DFT results

Task: estimate the DFT-HSE06 result for the (20-1) Cu₂Al₂TeSe₃ surface (C2, No. 5) (top layer Cu, then Se, from the bulk band edges).
Answer: surface ionization energy 5.71 eV

Q: What does DFT-r2SCAN give for LaCu2Al5 (Immm)?
A: The mean interband ε2 from 800 to 2500 nm is 38.

Q: What does r²SCAN+rVV10 with HSE06 band edges give for Fm-3m ZrN(100) on P42/mnm MgF2(100) (remark: this method failed a lab check: a barrier's change between two metals on one substrate)?
A: The electron barrier is 1.49 eV and the hole barrier is 8.14 eV.

Q: What does DFT-r2SCAN give for GdNpRu₂ (P4/mmm, No. 123)?
A: The colour CIELAB (L*) is 79, the colour CIELAB (a*) is 4, the colour CIELAB (b*) is 1 and the colour CIELAB (C*) is 4.

Task: estimate the DFT-r2SCAN result for MgIr₄Ga₃ (R-3m, No. 166).
Answer: reflectance (450 nm) 45 %, reflectance (550 nm) 46 %, reflectance (633 nm) 48 % and reflectance (650 nm) 48 %

Task: estimate the r²SCAN+D3(BJ) result for C₁₈H₁₀F₂N₂O₄ (P-1, No. 2) (remark: without LO-TO splitting).
Answer: highest zone-center phonon frequency 3240 cm-1

Q: What does DFT-r2SCAN give for CuZnPdO₄ (Imma, No. 74)?
A: The mean electron effective mass is 0.46 m_e.

Task: estimate the DFT-r2SCAN result for NaAlAs2O7 (P21/c).
Answer: volume 11.7 Å³/atom
Experiment gives it a volume of 11.63 Å³/atom (292 K, diffraction).

Q: What does HSE06+SOC give for hole transport in Mg₄TeSe₂S (P-4m2, No. 115)?
A: The Seebeck coefficient at 900 K (doping 1e+18 per cm³) is 736 μV/K, the Seebeck coefficient at 900 K (doping 1e+19 per cm³) is 538 μV/K, the Seebeck coefficient at 900 K (doping 1e+20 per cm³) is 339 μV/K and the Seebeck coefficient at 900 K (doping 1e+21 per cm³) is 135 μV/K.

Q: What does r²SCAN+U+rVV10 give for Ag₂PbMnBr₈ (P2/m, No. 10)?
A: The net magnetic moment is 0.27 μB/atom.

Q: What does DFT-r2SCAN give for RbKTl2O2 (Cm)?
A: The rms displacement along one axis at 298 K (Rb) is 0.138 Å, the rms displacement along one axis at 298 K (K) is 0.148 Å, the rms displacement along one axis at 298 K (Tl) is 0.129 Å and the rms displacement along one axis at 298 K (O) is 0.136 Å.

Q: What does DFT-r2SCAN give for ScGeTe (P4/nmm)?
A: The field gradient Vzz (Sc) is 0.98 ×10²¹ V/m², the field gradient's asymmetry (Sc) is 0.00, the quadrupole coupling size (Sc) is 5.21 MHz, the highest NQR line (Sc) is 1.12 MHz, the field gradient Vzz (Ge) is -13.9 ×10²¹ V/m² and the field gradient's asymmetry (Ge) is 0.00.

Task: estimate the DFT-r2SCAN result for Cs2CrO4 (Pnma).
Answer: hole mass (along a) 5.0 m_e and hole mass (along b) 12 m_e

Q: What does PBEsol+U+V (U and V by linear response) give for Sr₂CuTeO₆ (I4/m, No. 87) (element: Cu)?
A: The largest moment of an atom by PBEsol+U+V is 0.75 μB.

Task: estimate the r²SCAN+rVV10 result for Cs5PaSe5 (C2).
Answer: band centre from the valence band top (filled shells, Se 4p) -1.02 eV

Q: What does DFT-r2SCAN give for Y₂Ag₂Zn₃ (C2/m, No. 12)?
A: The mean Bader charge (Y) is 1.62 e, the mean Bader charge (Ag) is -1.06 e and the mean Bader charge (Zn) is -0.37 e.

Q: What does DFT-r2SCAN give for Co5Pt (Cmmm)?
A: The formation energy is -0.04 eV/atom.

Q: What does DFT-r2SCAN give for Cs₂CaRuH₆ (P-3m1, No. 164)?
A: The energy above hull is 68 meV/atom, the cohesive energy is 2.78 eV/atom and the density is 3.32 g/cm³.

Task: estimate the PET-OMAD-S (machine-learned potential) result for Cd₂Zn₂SeS₃ (C2, No. 5).
Answer: lowest optical phonon at the zone centre (negative if imaginary) 58.48 cm⁻¹

Task: estimate the DFT-r2SCAN result for Ca₂Pt₆Ge (C2/m, No. 12).
Answer: absorption of a small sphere in water (400 to 700 nm) 17 μm²/μm³ and absorption of a small sphere in water (700 to 1350 nm) 3.7 μm²/μm³

Task: estimate the HSE06+D3(BJ) result for InGa₃Te₂Se₂ (R3m, No. 160) (+0.5% isotropic strain within the (0001) plane) (remark: without LO-TO splitting).
Answer: highest zone-center phonon frequency 299 cm-1

Task: estimate the DFT-r2SCAN result for LaAgGa₂Al₄ (P4/mmm, No. 123).
Answer: superconducting temperature at other mu star (0.10) 0.41 K and superconducting temperature at other mu star (0.16) 0.00 K

Task: estimate the r²SCAN shifted to the HSE06 gap result for Bi5Os2O12 (C2/m).
Answer: refractive index at long wavelengths 2.88, electronic permittivity 8.29, refractive index at 589 nm 2.29, birefringence at long wavelengths 0.590, birefringence at 589 nm 0.827 and onset of direct absorption at 1 per μm 1.02 eV

Q: What does r²SCAN+rVV10 give for Rb₂UO₄ (I4/mmm, No. 139)?
A: The formation energy is -2.87 eV/atom.
Measurements on it find a formation enthalpy of -1922.7 kJ/mol (298.15 K, solution calorimetry).